Calculated properties

Eu<sub>2</sub>CsF<sub>7</sub> (Cmmm, No. 65); the Hubbard-I limit (on PBEsol, with multiplets scaled to measurement); energy to transfer an electron from the filled bands into the 4f shell 5.03 eV; mean lanthanide oxidation state in the Hubbard-I limit 3